DFT results

Q: What does RPBE give for zinc germanium dinitride in R-3m ((0001) biaxial strain, ε∥ = +2.4%, ε⊥ = 0)?
A: The harmonic average of the effective mass of holes over crystal directions is 0.671 mₑ, the total energy per atom referenced to zero strain is 16.42 meV/atom and the average in-plane stress (tensile positive) is 10.39 GPa.

Q: What does GGA-PBE give for TiCoH6 in F-43m?
A: The magnetic moment is 0.00 Bohr magnetons per atom.

Task: estimate the r2SCAN+rVV10 result for Ga2Se2S in Imm2.
Answer: mass per unit volume 4.62 g/cc, energy relative to competing phases 7 meV/atom and atomization energy per atom 3.64 eV atom⁻¹

Task: estimate the LAK result for Lu in P63/mmc (at 1 GPa).
Answer: average DOS within approximately ±0.2 eV of the Fermi level 1.493 states/eV per atom and ⟨vF⟩ 3.401 10⁵ m/s

Task: estimate the Stillinger-Weber (force field) result for wurtzite ZnS in P63mc (-0.75% biaxial strain in the (0001) plane).
Answer: total energy per atom referenced to zero strain 0.778 meV/atom and average in-plane stress (tensile positive) -0.880 GPa

Q: What does GGA-PBEsol give for CaZnF4 in I41/a?
A: The magnetic moment is 0.00 Bohr magnetons per atom.

Task: estimate the GGA-PBEsol result for lanthanum sulfochloride in P4/nmm.
Answer: softest optical mode frequency at q = 0 (negative if unstable) 71.88 cm^-1, mean κ_lat (T = 300 K) 3.121 W/(m K), lattice thermal conductivity perpendicular to the c axis at room temperature 3.365 W/(m K), lattice contribution to the c-axis thermal conductivity at room temperature 2.634 W/(m K) and Tr(κL)/3 at room temperature with zero isotopic mass variance 3.139 W/(m K)

Q: What does a learned potential, quasi-harmonic to first order, on a structure that the potential relaxed and DFT didn't give for trizinc divanadate in P4_332?
A: The mean linear thermal expansivity at room temperature calculated with a machine-learned force field (MLFF) is 8.6 ppm/°C, the average coefficient of linear thermal expansion between 300 and 1000 K from a machine-learned interatomic potential is 10.1 ppm/°C, the mean Grüneisen constant at room temperature using a machine-learned force field is 1.12, the αV KT (300 K, ML potential) is 3.13 MPa/K, the linear thermal expansion coefficient along the a axis at room temperature from a machine-learning potential is 8.6 ppm/°C and the b-axis CTE at room temperature (ML potential) is 8.6 ppm/°C.
Experiment gives Zn3V2O8 (Cmce) a linear thermal expansion coefficient of 18.1 10⁻⁶/K (298 to 873 K, mean coefficient).